According to r2SCAN, Re3Tc3MnB3 in P63mc has a net spin moment of 0.0 μB/atom.
At the r2SCAN+rVV10 level, Ba2GeTe2Se2 in P21/m (at 600 kelvin) shows a phonon frequency below which 50% of the heat is carried of 24 cm-1 and a phonon frequency below which 90% of the heat is carried of 80 cm-1.
At the r2SCAN level, La8Zn2Ga in C2/m shows a plasma frequency ωp of 2.35 eV, a square root of the mean-square Fermi velocity of 2.62 ×10⁵ m/s, an interconnect figure of merit ρλ of 25.2 ×10⁻¹⁶ Ω m², a minimum plasma energy ħω_p of 2.12 eV, a maximum plasma energy ħω_p of 2.67 eV and a resistivity × MFP along the best axis of 21.1 ×10⁻¹⁶ Ω m².
According to r2SCAN, AgF2H in P63/mmc (+1.5% shear strain between [1-100] and [0001]) has a lowest optical phonon frequency at Γ (imaginary shown as negative) of 17.35 cm-1, a ⟨ε∞⟩ of 2.299 and a direction-averaged n(0) of 1.516.
According to r2SCAN+rVV10, C14H14OSe in P-1 has an elastic stiffness C24 of -3.5 GPa, an elastic stiffness C25 of -0.2 GPa, an elastic stiffness C26 of 2.7 GPa, an elastic stiffness C34 of 0.6 GPa, an elastic stiffness C35 of -7.4 GPa and an elastic stiffness C36 of 0.4 GPa.
According to HSE06+SOC, p-type carriers in RbBe2(BO3)F2 in R-3c has a thermopower at 900 K for a doping level of 1e+18 cm⁻³ of 818 μV K⁻¹, a thermopower at 900 K for a doping level of 1e+19 cm⁻³ of 620 μV K⁻¹, a thermopower at 900 K for a doping level of 1e+20 cm⁻³ of 422 μV K⁻¹ and a thermopower at 900 K for a doping level of 1e+21 cm⁻³ of 225 μV K⁻¹.
According to r2SCAN, KSc3Cr2O8(OH)6 in R-3m has a mn* parallel to the (001) plane of 12 mₑ and an effective electron mass in the c direction of 11 mₑ.
According to r2SCAN+U, SrPu(BO3)2 in R-3 has an energy above the ground-state hull of 51 meV per atom and a volumetric mass density of 5.62 g/cc.
According to r2SCAN+rVV10 with HSE06 band edges, the K3Sb(0001) (P63/mmc)/K2Pt(111) (Fm-3m) heterojunction has a VBM of K3Sb relative to K2Pt of 1.10 eV and a CBM of K3Sb relative to K2Pt of 0.143 eV.
According to r2SCAN, UPdSn in P63/mmc has a n(Sn 5s) per atom summed over filled states of 1.2, a DOS-weighted average of E − EF over occupied Sn 5s states of -7.91 eV, a n(Sn 5p) per atom summed over filled states of 2.5 and a DOS-weighted average of E − EF over occupied Sn 5p states of -3.01 eV.
At the PBEsol level, Li2LaAgI6 in P-3m1 (remark: without LO-TO splitting) shows a maximum zone-center phonon frequency (no LO-TO splitting) of 315 cm-1.
At the PBEsol level, SrRhP in P-6m2 shows an average volume per atom of 21 Å^3/atom.
At the MACE-MPA-0 (machine-learned potential) level, LaPdSi in P-6m2 shows a lowest optical phonon frequency at Γ (imaginary shown as negative) of 94.47 cm-1.
According to HSE06, AuSn2SeS3 in R-3m has a calculated lowest direct bandgap of 1.28 eV, a calculated fundamental gap including spin–orbit effects of 0.48 eV and a calculated minimum vertical band gap in the presence of SOC of 1.19 eV.
At the r2SCAN level, L12 NbRu3 in Pm-3m shows a Nb 4d partial density of states at the Fermi level per eV per Nb atom of 0.60 and a Ru 4d partial density of states at the Fermi level per eV per Ru atom of 1.02.
According to PBEsol, Hf2RhPd3 in P4mm has a reflectivity at 589 nm of 37.90 %, a RI at 589 nm of 2.684, an extinction coefficient k at 589 nm of 1.928, a RI at 193 nm of 1.279 and an extinction coefficient k at 193 nm of 2.274.
At the r2SCAN+U level, Cu2NiO4 in Fdd2 shows a Cu–O nearest-neighbor distance of 1.81 Å and a Ni–O nearest-neighbor distance of 2.01 Å.
According to r2SCAN+rVV10, ordered In0.875Ga0.125P in F-43m (at 300 kelvin) has a phonon frequency below which 50% of the heat is carried of 51 cm-1 and a phonon frequency below which 90% of the heat is carried of 85 cm-1.
At the r2SCAN+SOC level, holes in CdZnS2 in Pna21 shows a thermopower at room temperature for a doping level of 1e+18 cm⁻³ of 568 μV K⁻¹, a thermopower at room temperature for a doping level of 1e+19 cm⁻³ of 372 μV K⁻¹, a thermopower at room temperature for a doping level of 1e+20 cm⁻³ of 192 μV K⁻¹ and a thermopower at room temperature for a doping level of 1e+21 cm⁻³ of 69 μV K⁻¹.
At the MACE-MPA-0 (machine-learned potential) level, pre-perovskite PbTiO3 in I4/m shows an average volume per atom of 15 Å^3/atom. Experiment gives PbTiO3 (I4/m) a volume of 14.65 Å³/atom (293 K, diffraction).
According to r2SCAN+rVV10, a (001) slab of BiAl2SbP2TeS8 in P1 has a specific surface energy of 0.1 J m⁻².
At the TASK level, CuInGeS4 in I-4 (+2% (100) biaxial strain) shows a calculated band gap Eg of 1.9 eV.
According to r2SCAN+SOC, CaZnSn in P63mc (remark: The undoped crystal's own electrons and holes change the coefficient by 10 μV/K or more up to 10²⁰ per cm³ at 300 K, up to 10²⁰ at 600 K and up to 10²⁰ at 900 K, and the second set's often at heavier doping and lower temperature too. Those values, of which some even have their sign reversed, hang on the overlap, and on giving electrons and holes the same relaxation time. r2SCAN can close a real gap) has a Seebeck coefficient α at room temperature without doping of -17 μV K⁻¹, a Seebeck coefficient α at 600 K without doping of -30 μV K⁻¹ and a Seebeck coefficient α at 900 K without doping of -37 μV K⁻¹.
According to r2SCAN+rVV10, Ba9La2S12 in C2/m has an energy above the ground-state hull of 51 meV per atom, a cohesion energy of 5.26 eV per atom and a volumetric mass density of 4.23 g/cc.